Reported measurements

Researchers measured CsI (CsCl type, Pm-3m, Z = 1) and found that its unit-cell volume is 94.2 Å³.
When Cs2LiGaF6 (2L elpasolite, Cs2LiGaF6 type, P-3m1, Z = 1) is measured, the unit-cell volume is 172 Å³.
When BaYCo2O5 (P4/mmm, Z = 1, diffraction) is measured, the unit-cell volume is 113.5 Å³.
Researchers measured Ca6Co3Si6O5 (P-4, Z = 6, diffraction) and found that its unit-cell volume is 2760 Å³.
When K2Pb2O3 (I213, 28 atoms per cell, diffraction) is measured, the unit-cell volume is 596.7 Å³.
Researchers measured C7H7Br (P21, 30 atoms per cell, 150 K, diffraction) and found that its unit-cell volume is 336.9 Å³.
Researchers measured K3CrF6 (cubic, Fm-3m, Z = 4, X-ray powder diffraction) and found that its unit-cell volume is 622.8 Å³.
Researchers measured AgCl (cubic, Fm-3m, 8 atoms per cell) and found that its unit-cell volume is 171 Å³.
Researchers measured MnHg (α, CsCl type, Pm-3m, Z = 1) and found that its unit-cell volume is 36.53 Å³.
Researchers measured CoB (Pnma, 8 atoms per cell, diffraction) and found that its unit-cell volume is 62.86 Å³.
When MoNi4 (ordered tetragonal, I4/m, Z = 2) is measured, the unit-cell volume is 117.3 Å³.
When Na2(UO2)SiO4 (I41/acd, 160 atoms per cell, single crystal) is measured, the unit-cell volume is 2164 Å³.
Researchers measured Rb2Mn2(SO4)3 (langbeinite, P213, Z = 4) and found that its unit-cell volume is 1067 Å³.
Researchers measured H7NO6 (P212121, Z = 4, diffraction) and found that its unit-cell volume is 478.5 Å³.
Researchers measured AgMo3P3O16 (P-1, 46 atoms per cell, diffraction) and found that its unit-cell volume is 600.2 Å³.
Researchers measured SnO2 (tetragonal, P42/mnm, 6 atoms per cell) and found that its unit-cell volume is 71.51 Å³.